- villiaumite (NaF), uniaxial strain ∥ [110]: -3%, transverse dimensions constant: DFT (PBEsol) hole effective mass m$_{h}$* harmonically averaged over directions 2.255 m_e, energy relative to the unstrained structure 3.701 meV per atom, uniaxial normal stress (compression negative) -3.015 GPa
- MgCdZnO$_{3}$ [Cm]: DFT (PBEsol) hole effective mass m$_{h}$* harmonically averaged over directions 0.577 m_e
- YGaN$_{2}$ [P3m1]: DFT-LDA (remark: doubtful) hole effective mass m$_{h}$* harmonically averaged over directions 1.582 m_e
- ZnGeN2 [R-3m], -1.2% biaxial strain in the (0001) plane: RPBE hole effective mass m$_{h}$* harmonically averaged over directions 0.642 m_e, energy relative to the unstrained structure 4.518 meV per atom, average of the two in-plane principal stresses (tension taken as positive) -5.880 GPa
- chalcopyrite ZnGeP2 [I-42d]: revTPSS hole effective mass m$_{h}$* harmonically averaged over directions 0.198 m_e [measured: hole mass 0.5 m_e (260 to 430 K, transport)]
- Al$_{3}$PAs$_{2}$ [I$\bar{4}$m2]: DFT-LDA hole effective mass m$_{h}$* harmonically averaged over directions 0.272 m_e, arithmetic mean of the Voigt and Reuss shear moduli 43.66 GPa, VRH Young's modulus 110.8 GPa, elastic constant C$_{11}$ 147.0 GPa, elastic constant C$_{12}$ 32.36 GPa
- rutile-type SiO$_{2}$: DFT-LDA hole effective mass m$_{h}$* harmonically averaged over directions 1.202 m_e, arithmetic mean of the Voigt and Reuss shear moduli 220.5 GPa, VRH Young's modulus 536.0 GPa, elastic constant C$_{11}$ 452.6 GPa, elastic constant C$_{12}$ 226.7 GPa [measured: shear modulus 220 GPa (stishovite, 298 K, Voigt-Reuss-Hill average), Young's modulus 531 GPa (ultrasonic sound velocities), C11 453 GPa (stishovite (rutile structure), 298 K), C12 211 GPa (stishovite (rutile structure), 298 K)]
- cubic diamond (C), -0.8% axial strain in the [001] direction: PBE+D2 hole effective mass m$_{h}$* harmonically averaged over directions 0.339 m_e, energy relative to the unstrained structure 1.203 meV per atom, uniaxial normal stress (compression negative) -8.405 GPa [measured: unstrained C (diamond, Fd-3m): hole mass 0.75 m_e (Hall effective mass)]
- ZnTe: DFT (PBE) hole effective mass m$_{h}$* harmonically averaged over directions 0.179 m_e [measured: hole mass 0.65 m_e (298 K)]
- Cu$_{2}$PbGeS$_{4}$ [I$\bar{4}$], +2.4% isotropic strain within the (001) plane: DFT (PBEsol) hole effective mass m$_{h}$* harmonically averaged over directions 0.818 m_e, energy relative to the unstrained structure 3.829 meV per atom, average of the two in-plane principal stresses (tension taken as positive) 1.159 GPa
- Rb$_{3}$VO$_{8}$ [I$\bar{4}$2m]: PBEsol+U (remark: doubtful) hole effective mass m$_{h}$* harmonically averaged over directions 4.000 m_e
- SrMg$_{2}$N$_{2}$ [P$\bar{3}$m1], +1.6% isotropic strain within the (0001) plane: r2SCAN meta-GGA hole effective mass m$_{h}$* harmonically averaged over directions 0.487 m_e, energy relative to the unstrained structure 4.837 meV per atom, average of the two in-plane principal stresses (tension taken as positive) 3.414 GPa
- cubic K2SiF6 [Fm-3m]: r2SCAN meta-GGA (remark: doubtful) hole effective mass m$_{h}$* harmonically averaged over directions 5.448 m_e
- LiO3Br [R3m]: LAK hole effective mass m$_{h}$* harmonically averaged over directions 1.000 m_e
- LiLaV$_{2}$O$_{7}$ [I$\bar{4}$m2], +3% axial strain in the [110] direction: r2SCAN meta-GGA hole effective mass m$_{h}$* harmonically averaged over directions 1.461 m_e, energy relative to the unstrained structure 6.659 meV per atom, uniaxial normal stress (compression negative) 5.985 GPa
- Mg2CdZnTe4 [Pm]: PBE+D3+SOC hole effective mass m$_{h}$* harmonically averaged over directions 0.283 m_e
- Zn4S2SeTe [P3m1]: DFT (PBE) (remark: doubtful: the gap is so narrow that the bands may be inverted) hole effective mass m$_{h}$* harmonically averaged over directions 0.235 m_e
- rutile SnO$_{2}$, ε$_{biax}$ = +1.5% in the (001) plane, all other strains zero: LDA (VWN) hole effective mass m$_{h}$* harmonically averaged over directions 1.425 m_e
- NaNCO [R3m], +1.5% isotropic strain within the (0001) plane: DFT-LDA hole effective mass m$_{h}$* harmonically averaged over directions 2.279 m_e
- GeSi2N4 [Imma]: r2SCAN meta-GGA hole effective mass m$_{h}$* harmonically averaged over directions 0.693 m_e
- ZrSiC$_{2}$ [P3m1]: DFT (PBE) hole effective mass m$_{h}$* harmonically averaged over directions 0.374 m_e
- NaCl-type SrS, +0.5% axial strain in the [001] direction: DFT (PBEsol) hole effective mass m$_{h}$* harmonically averaged over directions 0.503 m_e, arithmetic mean of the Voigt and Reuss shear moduli 34.38 GPa, VRH Young's modulus 84.65 GPa, energy relative to the unstrained structure 0.225 meV per atom, uniaxial normal stress (compression negative) 0.574 GPa
- Hf$_{3}$Se$_{5}$S, sheet, in-plane strain: +1.6%, biaxial: DFT (PBE) hole effective mass m$_{h}$* harmonically averaged over directions 0.203 m_e, energy relative to the unstrained structure 4.385 meV per atom, mean in-plane stress (σ$_{xx}$ + σ$_{yy}$)/2 (negative in compression) 1.261 N/m
- sphalerite-type CdSe, -1% isotropic strain within the (001) plane: GLLB-SC hole effective mass m$_{h}$* harmonically averaged over directions 0.233 m_e [measured: unstrained CdSe (P63mc): hole mass 0.6 m_e (density-of-states)]
- double perovskite Ba2MgWO6 [Fm-3m]: r2SCAN meta-GGA (remark: doubtful) hole effective mass m$_{h}$* harmonically averaged over directions 1.693 m_e
- Mg$_{2}$SnGeN$_{4}$ [Pc]: DFT (PBE) hole effective mass m$_{h}$* harmonically averaged over directions 0.513 m_e
- CsAu [Pm$\bar{3}$m], +1.2% isotropic strain within the (110) plane: WC hole effective mass m$_{h}$* harmonically averaged over directions 0.119 m_e
- rock-salt SrSe [Fm-3m]: revPBE hole effective mass m$_{h}$* harmonically averaged over directions 0.455 m_e
- Al$_{2}$SeS [P$\bar{6}$m2]: PBE+D3 hole effective mass m$_{h}$* harmonically averaged over directions 0.508 m_e
- CdMgSSe [P3m1]: GLLB-SC hole effective mass m$_{h}$* harmonically averaged over directions 0.564 m_e
- LiBSiO$_{4}$ [I$\bar{4}$]: r2SCAN meta-GGA hole effective mass m$_{h}$* harmonically averaged over directions 2.289 m_e
- W2Se3Te, sheet: r2SCAN+SOC hole effective mass m$_{h}$* harmonically averaged over directions 0.338 m_e